Simulation summary

Cs₂TcF₆ in P3̄m1, trigonal was studied in r²SCAN, where its density equals 4.68 g cm⁻³ and its E_coh per atom equals 4.32 eV per atom.
MgTi₂N₃ in Immm, orthorhombic was studied in r²SCAN, where its net magnetic moment μ equals 0.0 μB per atom.
LiNbN₂ in Fdd2, orthorhombic was studied in r²SCAN, where its density equals 5.22 g cm⁻³, its signed distance to the hull of all other phases (positive above) equals 9 meV atom⁻¹ and its E_coh per atom equals 5.53 eV per atom.
AuBe5-type HfNi₅ was studied in r²SCAN, where its highest magnetic moment on any atom equals 0.64 Bohr magnetons, its μ_0M_s equals 0.24 T, its absolute spin polarisation at the Fermi level equals 59 % and its energy gain of the FM state over the most stable alternative spin configuration equals 51 meV per magnetic atom.
Nd3(OH)9·4H2O in Pm was studied in r2SCAN+rVV10, where its density equals 3.88 g cm⁻³ and its signed distance to the hull of all other phases (positive above) equals 20 meV atom⁻¹.
rock salt titanium carbide in Fm3̄m, cubic was studied in GFN1-xTB (tight binding), where its mean atomic volume equals 10 Å³/atom. As measured, it has a volume of 10.13 Å³/atom (diffraction).
NaSr2Sb in Fm-3m was studied in r2SCAN+rVV10, where its computed band gap equals 0.0 eV.
Within r2SCAN+U, K₂Co₂O₅ in C2/m, monoclinic is found to have a highest magnetic moment on any atom of 2.83 Bohr magnetons, a μ_0M_s of 0.00 T and an energy gain of the FM state over the most stable alternative spin configuration of -138 meV per magnetic atom.
Within r²SCAN, WMoC in I41md is found to have a ρ0λ within the basal plane of 11.88 10⁻¹⁶ Ω m², a ρ0 × λ (∥ c) of 12.03 10⁻¹⁶ Ω m², a Voigt-Reuss-Hill Poisson ratio ν_VRH of 0.251, a longitudinal wave velocity of the polycrystalline aggregate of 6.556 km s⁻¹, a polycrystalline transverse sound velocity of 3.780 km s⁻¹ and a Debye temperature from elastic wave velocities of 541.4 K.
Within r2SCAN+rVV10, CuGa₅Te₈ in P4̄2m, tetragonal is found to have a density of 5.72 g cm⁻³, a signed distance to the hull of all other phases (positive above) of 7 meV atom⁻¹ and an E_coh per atom of 3.17 eV per atom.
AgAuBr₄ in P4̄2c, tetragonal was studied in r2SCAN+rVV10, where its density equals 5.63 g cm⁻³ and its E_coh per atom equals 2.34 eV per atom.
2H-silver gallium oxide was studied in GGA-PBEsol, where its elastic stiffness constant C33 equals 437.9 GPa, its elastic stiffness constant C44 equals 16.41 GPa and its Voigt-Reuss-Hill Poisson ratio ν_VRH equals 0.357.
Within r²SCAN, LaGa₂Al₂ in I4/mmm, tetragonal is found to have a density of 5.44 g cm⁻³, an E_coh per atom of 3.91 eV per atom and a density of states at the Fermi energy of 0.45 per eV per atom.
Within r2SCAN+U, MgNiF₅ in P1̄, triclinic is found to have a density of 3.82 g cm⁻³ and a signed distance to the hull of all other phases (positive above) of 57 meV atom⁻¹.
WSi₂C₃ in I4̄m2, tetragonal was studied in GGA-PBEsol, where its elastic stiffness constant C33 equals 381.5 GPa, its elastic stiffness constant C44 equals 85.82 GPa, its Voigt-Reuss-Hill Poisson ratio ν_VRH equals 0.329, its longitudinal wave velocity of the polycrystalline aggregate equals 7.094 km s⁻¹, its polycrystalline transverse sound velocity equals 3.583 km s⁻¹ and its Debye temperature from elastic wave velocities equals 534.2 K.
RbSrI₃ in R3c, rhombohedral was studied in HSE, where its computed smallest valence-to-conduction band separation at the same k-point equals 5.00 eV.